r2SCAN meta-GGA predicts that Nb3V2Si3 [P6_3/mcm, #193] has a heat of formation of -0.68 eV atom⁻¹.
r2SCAN meta-GGA gives BaSrMg7Pt [P4mm, #99] a heat of formation of -0.18 eV atom⁻¹.
r2SCAN meta-GGA predicts that K2TaSbO6 [C2/m, #12] has a heat of formation of -2.32 eV atom⁻¹.
vdW-DF3-opt2 gives PbGe3Te4 [R3m] a heat of formation of -0.15 eV atom⁻¹.
GGA-PBEsol predicts that TaNb3Ru4Sb4 [P-43m, #215] has a heat of formation of -0.40 eV atom⁻¹.
r²SCAN+rVV10 predicts that RhTe2 [Pnnm, #58] has a heat of formation of -0.43 eV atom⁻¹.
r2SCAN meta-GGA gives Sc3NbH8 [Pm-3m, #221] a heat of formation of -0.66 eV atom⁻¹.
GGA-PBE gives scheelite-type KTcO4 a heat of formation of -1.76 eV atom⁻¹. Experiment gives it a formation enthalpy of -1035.1 kJ/mol, or -1.788 eV/atom (298 K).
SevenNet-l3i5+D3(BJ) (machine-learned potential) predicts that LiNO3 [R-3c, #167] has a heat of formation of -1.05 eV atom⁻¹. Experimentally, it has a formation enthalpy of -482 kJ/mol (298 K).
r2SCAN meta-GGA predicts that EuZr(BO3)2 [P-31c, #163] has a heat of formation of -3.13 eV atom⁻¹.
r²SCAN+rVV10 predicts that Na2(ClO4)2·H2O [C2/c] has a heat of formation of -0.76 eV atom⁻¹.
GGA-PBE predicts that TaAl [P4/mmm, #123] has a heat of formation of -0.23 eV atom⁻¹. Experimentally, TaAl (phase not stated) has a formation enthalpy of -19.2 kcal/mol (298 K).
r²SCAN+rVV10 gives ThSe2 [Pnma, #62] a heat of formation of -2.04 eV atom⁻¹.
r2SCAN meta-GGA gives PdPt3 [Pm-3m] a heat of formation of -0.03 eV atom⁻¹.
MACE-MPA-0 (machine-learned potential) gives hexagonal TaB2 a heat of formation of -0.67 eV atom⁻¹. Measurements on it find a formation enthalpy of -194.7 kJ/mol, or -0.6726 eV/atom (298 K, calorimetry).
r²SCAN+rVV10 gives BaGe6 [Cmcm, #63] a heat of formation of -0.21 eV atom⁻¹.
r2SCAN meta-GGA gives Sc3Zr5Co4Si8 [Pm, #6] a heat of formation of -0.87 eV atom⁻¹.
GGA-PBEsol predicts that Ba2Ce2Mg2N5 [P-3m1, #164] has a heat of formation of -0.99 eV atom⁻¹.
r2SCAN meta-GGA predicts that Li10Ir4Ga5 [R-3m, #166] has a heat of formation of -0.42 eV atom⁻¹.
PBE+U predicts that Ca2Co3Fe2O10 [P1, #1] has a heat of formation of -1.83 eV atom⁻¹.
GGA-PBE predicts that TaMo2N3 [Pmn2_1, #31] has a heat of formation of -0.63 eV atom⁻¹.
r2SCAN meta-GGA predicts that CeMgRe2B8 [Amm2, #38] has a heat of formation of -0.39 eV atom⁻¹.
r2SCAN meta-GGA gives KNiCoS2 [I-4m2, #119] a heat of formation of -0.75 eV atom⁻¹.
r²SCAN+rVV10 predicts that CuAuSn [I4/mmm] (remark: doubtful: it includes the strain energy of another functional's geometry) has a heat of formation of -0.10 eV atom⁻¹.
r2SCAN meta-GGA predicts that ThSn2 [Cmcm, #63] has a heat of formation of -0.58 eV atom⁻¹.
GGA-PBEsol predicts that Th3InC [Pm-3m, #221] has a heat of formation of -0.30 eV atom⁻¹.
GGA-PBE predicts that Zr2VN3 [P-3m1, #164] (remark: doubtful) has a heat of formation of -1.45 eV atom⁻¹.
r²SCAN+rVV10 predicts that KTlF2 [P2_1/c, #14] has a heat of formation of -2.40 eV atom⁻¹.
GGA-PBE gives Li2MnOTe [P4/mmm, #123] a heat of formation of -1.18 eV atom⁻¹.
GGA-PBEsol gives LiNiAl5 [P4/mmm, #123] a heat of formation of -0.27 eV atom⁻¹.
r2SCAN meta-GGA gives Li3AuC4 [R-3m] a heat of formation of 0.13 eV atom⁻¹.
r2SCAN meta-GGA gives LaRh2Ge7 [Cmmm, #65] a heat of formation of -0.38 eV atom⁻¹.